Simulation summary

| crystal | symmetry | system | method | remark | computed bandgap [eV] | observed |
|---|---|---|---|---|---|---|
| Pb3SnO | Pm-3m, cubic | keeping the Ca3SnO lattice | rMS-RPBEl | - | 0.00 | - |
| Sn4S3Se | Amm2, orthorhombic | - | GLLB-SC | - | 0.60 | SnS0.75Se0.25 (alloy, orthorhombic, Pnma): smallest direct gap 1.2 eV (film, UV-Vis transmission) |
| Ca2Cu3 | Immm | - | r2SCAN meta-GGA | - | 0.00 | - |
| TaIrAu | Imm2 | - | r2SCAN meta-GGA | - | 0.00 | - |
| Sr2YUS6 | P2_1/c, monoclinic | - | HSE06 hybrid DFT | - | 2.65 | - |
| LaYAgCu (110) surface | F-43m, cubic | 5.1 Å thin film | MS-PBEl | - | 0.00 | - |
| Rb3Au2TlBi2 | Pm, monoclinic | - | r²SCAN+rVV10 | - | 0.12 | - |
| Tl2Se | P-3m1 | - | HSEsol | - | 0.00 | - |
| Sr2Cu4InGa3 | P-4m2 | - | r2SCAN meta-GGA | - | 0.00 | - |
| Tl2Cr2US6 | C2/m, monoclinic | - | HSE06 hybrid DFT | - | 1.54 | - |
| PtNO2F6 | Cmmm | at 6 GPa | r²SCAN+D3(BJ) | - | 0.00 | - |
| Sr3Ni3Ga4 (11-20) surface | R3m, rhombohedral | 5.1 Å thin film | HSE06 hybrid DFT | - | 0.00 | - |
| AlGa3P2As2 | R3m, rhombohedral | - | HSE06 hybrid DFT | - | 1.96 | - |
| CsSrCrF6 | Imma, orthorhombic | - | HSE06 hybrid DFT | - | 5.25 | - |
| BiGaSiO5 | C2/c, monoclinic | without spin polarization | r2SCAN meta-GGA | - | 3.40 | - |
| HfSeTe | Pm, monoclinic | two-dimensional crystal, 1L | rVV10 | - | 0.00 | - |
| 2H delafossite YCuO2 | - | (0001) in-plane biaxial strain of -1.5% | HSE06 hybrid DFT | - | 4.03 | unstrained YCuO2 (phase not stated): optical gap 3.5 eV |
| Pd23Pt6Sb | I4/mmm | - | r2SCAN meta-GGA | - | 0.00 | - |
| AuAlSe2 | I-42d | - | AM05 | - | 0.24 | - |
| MoW3N4 | Amm2 | - | DFT (PBEsol) | - | 0.00 | - |
| BaGa2Si2O8 | C2/c, monoclinic | - | r²SCANh | - | 5.76 | - |
| Ag2Cu2TeO6 (010) surface | C2/m, monoclinic | 13.2 Å thin film | HSEsol | not the ground state | 1.89 | - |
| ZrGeSi | Cmcm, orthorhombic | - | r2SCAN meta-GGA | - | 0.00 | - |
| Cs2ZnGe3Se8 | P2_12_12_1, orthorhombic | - | HSE06 hybrid DFT | - | 2.47 | band gap 2.31 eV (orthorhombic) |